| Crystal | Symmetry | experiment | Theory | Remark | Pugh's ratio B/G | P-wave velocity V_P [km s⁻¹] | v_t [km s⁻¹] | Average acoustic velocity [km s⁻¹] | Debye temperature T_D [K] | Theoretical minimum κ_L [W m-1 K-1] |
|---|---|---|---|---|---|---|---|---|---|---|
| Ti5NiIr4 | P4/mmm | - | DFT (r2SCAN) | metallic, and in good metals electrons carry most of the heat | 2.90 | 5.24 | 2.55 | 2.86 | 349 | 0.96 |
| Sr2Ir4AlGe3 | P-4m2 | - | DFT (r2SCAN) | metallic, and in good metals electrons carry most of the heat | 2.49 | 4.42 | 2.26 | 2.53 | 284 | 0.71 |
| SrRuIrO6 | P312, trigonal | - | DFT (r2SCAN) | - | 2.53 | 4.96 | 2.52 | 2.83 | 350 | 0.96 |
| Bi2S3 | R-3m, rhombohedral | Bi2S3 (Pnma): longitudinal speed of sound = 2.864 km/s, transverse speed of sound = 1.6 km/s, mean speed of sound = 1.781 km/s | r2SCAN+rVV10 | - | 1.65 | 3.13 | 1.81 | 2.01 | 202 | 0.43 |
| Zr | Fm-3m, cubic | Zr (P63/mmc): transverse speed of sound = 2.25 km/s (polycrystal, 293 K), mean speed of sound = 2.692 km/s (polycrystal, 298 K, Debye average of ultrasonic velocities); Zr (hexagonal, P63/mmc): longitudinal speed of sound = 4.65 km/s (298 K); Zr (α (hcp), P63/mmc): Debye temperature = 291 K | DFT (r2SCAN) | metallic, and in good metals electrons carry most of the heat | 2.69 | 4.54 | 2.26 | 2.54 | 265 | 0.62 |
| MnPdPtIn | I-4m2, tetragonal | - | DFT (r2SCAN) | metallic, and in good metals electrons carry most of the heat | 5.32 | 3.99 | 1.55 | 1.76 | 206 | 0.61 |
| Sr3Pt2Si4 | C2/m, monoclinic | - | DFT (r2SCAN) | metallic, and in good metals electrons carry most of the heat | 1.77 | 4.75 | 2.70 | 3.00 | 313 | 0.69 |
| V2Ru3Ir | P2/m | - | DFT (r2SCAN) | metallic, and in good metals electrons carry most of the heat | 2.25 | 6.23 | 3.29 | 3.68 | 459 | 1.3 |